Simulation summary

At the HSE06 hybrid DFT level, ordered Sn<sub>0.75</sub>Si<sub>0.25</sub>O<sub>2</sub> (Cmmm) shows a computed band gap of 3.3 eV.

According to DFT (PBEsol), ZrPtSi (Pnma) has a computed band gap of 0.0 eV.

According to HSE06 hybrid DFT, Cs3PdBi (Cmcm) has a computed band gap of 0.2 eV.

At the r²SCAN+D4 level, fcc Li shows a computed band gap of 0.0 eV. When Li (phase not stated) is measured, the band gap is 0 eV (a metal, no gap).

According to DD-r²SCANH with spin-orbit coupling, Lu<sub>3</sub>GaO<sub>6</sub> (Cmc2<sub>1</sub>) has a computed band gap of 6.2 eV.

At the GW (G0W0 from r²SCAN) level, Ba<sub>2</sub>Ca<sub>2</sub>As<sub>2</sub>O (I4/mmm) shows a computed band gap of 1.5 eV.

At the DFT (PBE) level, orthorhombic perovskite CaRuO<sub>3</sub> shows a computed band gap of 0.0 eV. Experiment gives it a band gap of 0 eV (a metal, no gap).

According to HSE06 hybrid DFT, ThIBr (R3m) has a computed band gap of 0.5 eV.

According to PBE0, MgBeF4 (Cmcm) has a computed band gap of 10.3 eV.

According to HSE06 hybrid DFT, KHgScO<sub>3</sub> (P-1) has a computed band gap of 3.8 eV.

According to r²SCAN+rVV10, Tl<sub>3</sub>Be<sub>2</sub>Br<sub>11</sub> (R32) has a computed band gap of 0.5 eV.

According to PBE0@PBE, defect chalcopyrite CdIn2Se4 (I-4) has a computed band gap of 2.3 eV. As measured, it has a band gap of 1.3 eV (β, indirect, absorption edge).

According to HSE06 hybrid DFT, Cs2Sn2O3 (P21) has a computed band gap of 2.9 eV.

At the HSE06 hybrid DFT level, cubic ZrO<sub>2</sub> (Fm-3m) shows a computed band gap of 5.0 eV. As measured, ZrO2 (Fm-3m) has a band gap of 5.8 eV (cubic fluorite, indirect).

According to GW (G0W0 from LDA), rock-salt ZnO has a computed band gap of 2.6 eV. Experiment gives ZnO (phase not stated) a band gap of 3.37 eV (intrinsic ZnO).

At the DFT (PBEsol) level, Cd<sub>2</sub>TiSnO<sub>6</sub> (R3) shows a computed band gap of 2.1 eV.

At the BLYP level, ordered Si<sub>0.5</sub>Ge<sub>0.5</sub> (P-3m1) (+1.6% equibiaxial strain in (11-20)) shows a computed band gap of 0.0 eV. Measurements on Si0.5Ge0.5 (alloy, amorphous) find an optical gap of 1.43 eV (film, hydrogenated a-Si,Ge:H, about 50 at.% Ge, magnetron sputtered, Tauc plot).

At the WC level, PtCu2Al (Fm-3m) (on the lattice of ZrCu2Al) shows a computed band gap of 0.0 eV.

At the HSE06 hybrid DFT level, TlLuF6 (P-6) shows a computed band gap of 5.1 eV.

According to HSE06 hybrid DFT, PtTe<sub>2</sub> (P-3m1) has a computed band gap of 0.0 eV. Measurements on PtTe2 (1T monolayer, P-3m1) find a band gap of 0.51 eV (monolayer, film, scanning tunneling spectroscopy).

According to r²SCAN+U, K<sub>2</sub>CoVO<sub>5</sub> (P2<sub>1</sub>) has a computed band gap of 1.7 eV.

At the HSE06 hybrid DFT level, RbPaCl<sub>6</sub> (R-3) shows a computed band gap of 4.2 eV.

At the GW (G0W0 from PBE) level, ordered In<sub>0.25</sub>Ga<sub>0.5</sub>Al<sub>0.25</sub>P (P-4m2) shows a computed band gap of 2.0 eV.

At the PBE+D3(BJ) level, 3C-SiC (F-43m) shows a computed band gap of 1.4 eV. In the lab, it shows a band gap of 2.39 eV (3C, 298 K).

According to r2SCAN meta-GGA, Li<sub>5</sub>S<sub>2</sub>Br (P3m1) has a computed band gap of 3.9 eV.

At the HSE06@PBE level, antifluorite Li<sub>2</sub>Se shows a computed band gap of 3.8 eV.

According to HSE06 hybrid DFT, Rb<sub>2</sub>Li<sub>2</sub>ZrTe<sub>4</sub> (Ibam) has a computed band gap of 2.5 eV.

At the r2SCAN meta-GGA level, Na<sub>2</sub>Au (Pnma) shows a computed band gap of 0.0 eV.

According to HSE06 hybrid DFT, KBiTi2O6 (R3) has a computed band gap of 4.1 eV. Experimentally, K0.5Bi0.5TiO3 (alloy, P4mm) has an optical gap of 3.01 eV (ceramic, direct, UV-visible).

At the r2SCAN meta-GGA level, CaGa<sub>2</sub>As<sub>2</sub> (R-3m) shows a computed band gap of 0.2 eV.

According to HSE06 hybrid DFT, CsAsS2 (Cc) has a computed band gap of 3.4 eV.

At the HSE06 with spin-orbit coupling level, BaAuSb (P6<sub>3</sub>/mmc) shows a computed band gap of 0.0 eV.